Compound	Space group	Case	Functional	Result	experiment
cubic cadmium polonide	F-43m	-	HSE06 hybrid DFT	calculated smallest direct gap 0.14 eV	-
orthorhombic dithorium oxide phosphate	Cmce	(001)-oriented surface, O termination above P	r2SCAN meta-GGA	height of occupied surface states above the valence-band maximum (VBM) 0.97 eV; energy separation of unfilled surface states below the conduction-band bottom 0.22 eV; direction-averaged surface stress (tensile positive) 1.2 N/m	-
tetragonal GaGeV8S16	P-4m2	-	r2SCAN meta-GGA	average QTAIM atomic volume of Ga 12.8 Å^3; average QTAIM atomic volume of Ge 13.6 Å^3; average QTAIM atomic volume of V 9.3 Å^3; average QTAIM atomic volume of S 22.6 Å^3	-
orthorhombic Ta3SiN	Cmcm	(100)-oriented surface, Ta3SiN termination above Ta3SiN	r2SCAN meta-GGA	work function Φ 4.0 eV	-
rhombohedral Na3La3UTe8	R-3m	-	r2SCAN+rVV10	E_hull 38 meV per atom; atomisation energy per atom 4.29 eV atom⁻¹; mass density 5.40 g/cm^3; ΔHf (incl. SOC) -1.484 eV atom⁻¹	-
zincblende magnesium selenide	-	+0.8% biaxial strain in the (001) plane	vdW-DF-C09	volume 27 Å3/atom	-
monoclinic Nd2Br3	C2/m	-	r2SCAN+rVV10	formation energy per atom -1.8 eV atom⁻¹	-
Au8Si	I4/mmm	-	r2SCAN meta-GGA	volume-specific absorption cross-section σ_abs/V of a small sphere in H₂O (400–700 nm) 25 μm²/μm³; volume-specific absorption cross-section σ_abs/V of a small sphere in H₂O (700–1350 nm) 2.3 μm²/μm³	-
tetragonal Sc6ZnGeN8	P-42m	-	r2SCAN meta-GGA	volume 14 Å3/atom	-
orthorhombic SrNiF4	Cmcm	-	r2SCAN+U shifted to the HSE06 gap	direct absorption onset at α = 1 μm⁻¹ 6.48 eV; calculated optical absorption onset relative to Eg 0.12 eV; direct absorption onset at α = 10 μm⁻¹ 6.97 eV; linear absorption coefficient (direct transitions, 589 nm) 0.00 per μm; ideal solar cell efficiency for a 0.5 μm thick absorber with direct absorption only 0.0 %	-
LaAlBr6	Pnna	-	an estimate of Ce³⁺'s light (PBEsol ΔSCF and a learned potential's force constants)	estimated Ce³⁺ Stokes shift 0.19 eV; estimated spectral width of each of the two luminescence bands of trivalent cerium at 300 K 169 meV	-
CrRhO4	Cmmm	-	r2SCAN+U	Fermi-level density of states 0.19 per eV per atom	-
matlockite-type barium fluoride chloride	P4/nmm	-	revPBE+D3	shear modulus (isotropic average) 18.7 GPa; Young's modulus (isotropic average) 48.6 GPa; isotropic Poisson ratio ν 0.303; single-crystal elastic constant C11 66.7 GPa; single-crystal elastic constant C12 23.1 GPa; single-crystal elastic constant C13 31.9 GPa	C11 = 71.9 GPa (sound velocities), C12 = 28.2 GPa (sound velocities), C13 = 31.9 GPa (sound velocities)
C8H28Cl8N4O2Sn	P-1	-	r2SCAN+rVV10	E_hull 93 meV per atom; atomisation energy per atom 3.80 eV atom⁻¹; mass density 1.98 g/cm^3; ΔHf (incl. SOC) -0.550 eV atom⁻¹	-
tetragonal gallium sesquiselenide	I4_1md	-	r2SCAN+rVV10	Ga-projected mean phonon frequency 178 1/cm; Se-projected mean phonon frequency 148 1/cm	-
tetragonal CeNbRu2	P4/mmm	-	r2SCAN meta-GGA	K0 162 GPa	-